DFT results

* Ba6PdP2N (P21/c): r2SCAN+rVV10 nearest-neighbour Ba–N distance 2.71 Å, nearest-neighbour Ba–Pd distance 3.11 Å, nearest-neighbour Ba–P distance 3.20 Å
* sodium magnesium zirconium sulfide Na₂MgZrS₄ (P2/m, #10): DFT-r2SCAN low-frequency dielectric constant 21.2
* RhSbP(001) surface (P2₁/c, #14), top layer Sb, then P, from the bulk band edges: DFT-r2SCAN surface electron affinity (EA) 4.38 eV
* SrUP2S8 (P42/mbc), at 600 K: r2SCAN+rVV10 κL,a 0.74 W m⁻¹ K⁻¹, lattice thermal conductivity along the b axis 0.74 W m⁻¹ K⁻¹, c-axis lattice thermal conductivity 1.2 W m⁻¹ K⁻¹
* InAlSb2 (P-4m2): r2SCAN+rVV10 electron band mass 0.15 m_0
* NiPtTe2 (R3m): r2SCAN+rVV10 bare intraband plasma frequency ħω_p 5.65 eV, lowest unscreened intraband plasma energy over electric-field directions 4.46 eV, lowest-energy plasmon 18.30 eV, −ε1/ε2 at 633 nm 0.64, solar absorptance of an opaque sample 37 %, VLT (10 nm film) 32 %
* potassium tetrafluoroaurate (I4/mcm, #140), CB electrons: r2SCAN+SOC thermopower at 900 K for a doping level of 1e+18 cm⁻³ -827 μV/K, thermopower at 900 K for a doping level of 1e+19 cm⁻³ -629 μV/K, thermopower at 900 K for a doping level of 1e+20 cm⁻³ -430 μV/K, thermopower at 900 K for a doping level of 1e+21 cm⁻³ -230 μV/K
* RbSbSe2 (P-1): an optimally tuned hybrid (PBE-based, with a spin-orbit correction) calculated lowest direct band gap minus fundamental band gap from the optimally tuned hybrid 0.10 eV
* Sr2NiF7 (P21/c): r2SCAN+U energy above hull (E_hull) 1 meV per atom, density 4.53 g/cm³
* Pt-Pd-Au compound PtPd₆Au (P4/mmm, #123): EAM (force field) bulk modulus B 189 GPa
* La3ScO6 (R-3), at 300 K: DFT-r2SCAN upper cut-off frequency enclosing 50% of the integrated spectral thermal conductivity κ(ω) for 100 nm grains 58 cm-1, upper cut-off frequency enclosing 90% of the integrated spectral thermal conductivity κ(ω) for 100 nm grains 146 cm-1
* MgO (Fm-3m), Al on Mg's site next to N on O's site: PBE0 pair binding energy (positive means attraction) for (Al_Mg-N_O)²⁺ from Al_Mg¹⁺ + N_O¹⁺ -0.33 eV, pair binding energy (positive means attraction) for (Al_Mg-N_O)¹⁺ from Al_Mg¹⁺ + N_O⁰ 0.21 eV, pair binding energy (positive means attraction) for (Al_Mg-N_O)⁰ from Al_Mg¹⁺ + N_O¹⁻ 0.88 eV
* Ni-Ir compound Ni₃Ir (Cmmm, #65): DFT-r2SCAN absorption cross section per unit volume of a small sphere in water from 400 to 700 nm 10 μm²/μm³, absorption cross section per unit volume of a small sphere in water from 700 to 1350 nm 2.9 μm²/μm³
* lithium niobite (LiNbO₂): DFT-r2SCAN mean Bader atomic volume of lithium 2.9 Å^3, mean Bader atomic volume of niobium 11.2 Å^3, mean Bader atomic volume of oxygen 12.0 Å^3
* cesium thallium uranium chloride CsTl₂UCl₆ (R3, #146): r2SCAN+U electron effective mass in the ab plane 1.9 m_0, effective mass of electrons along the crystallographic c axis 1.3 m_0
* Ca-Ag-Ga compound CaAg₂Ga₃ (P6/mmm, #191), keeping the CaPd₂Ga₃ lattice: WC mean density of states in a window of roughly ±0.2 eV centred on EF 0.249 states/eV per atom
* C₂₆H₂₀N₆ (P1̄, #2): r2SCAN+rVV10 density of states effective mass for electrons 7.2 m_0, effective DOS Nc (T = 300 K) 4.9e+20 per cm³, energy separation between the two lowest conduction bands 0.00 eV, hole effective mass 4.2 m_0, hole density-of-states effective mass 3.9 m_0, VB effective density of states at room temperature 1.9e+20 per cm³
* copper niobium oxide CuNbO₄ (P2/c, #13): DFT-r2SCAN cell volume per atom 10.5 Å^3/atom
* HfTi2Al5 (I4/mmm): DFT-r2SCAN λ⟨ω²⟩ (r2SCAN) 269 meV², r2SCAN logarithmically averaged phonon energy ħω_log 25.8 meV
* Eu(SO₄)Cl (P2₁/c, #14): DFT-r2SCAN Eu 5d orbital occupancy per atom 1.1, centre of gravity of the occupied Eu 5d states with respect to the Fermi energy -3.88 eV, Eu 4f orbital occupancy per atom 6.3, centre of gravity of the occupied Eu 4f states with respect to the Fermi energy -1.23 eV, S 3p orbital occupancy per atom 1.2, centre of gravity of the occupied S 3p states with respect to the Fermi energy -6.78 eV
* GaN, Cl migration by the interstitial mechanism, wurtzite, charge +1: DFT-HSE06 (remark: this method missed its lab check) migration energy Em for 3D transport 1.16 eV
* Sc-Cu-Zn compound Sc₂Cu₂Zn (Immm, #71): optB88-vdW (remark: doubtful: it includes the strain energy of another functional's geometry) formation energy from the elements -0.30 eV per atom
* monoclinic Ta₂Te₃ (201̄)/tetragonal AgInS₂ (101) interface: r2SCAN+rVV10 d_min (film–substrate) 2.92 Å, interface dipole -0.51 eV
* C₄H₁₂AlN (P2₁/c, #14): r2SCAN+rVV10 cell volume per atom 8.8 Å^3/atom [experimental value: volume = 9.71 Å³/atom (293 K, diffraction)]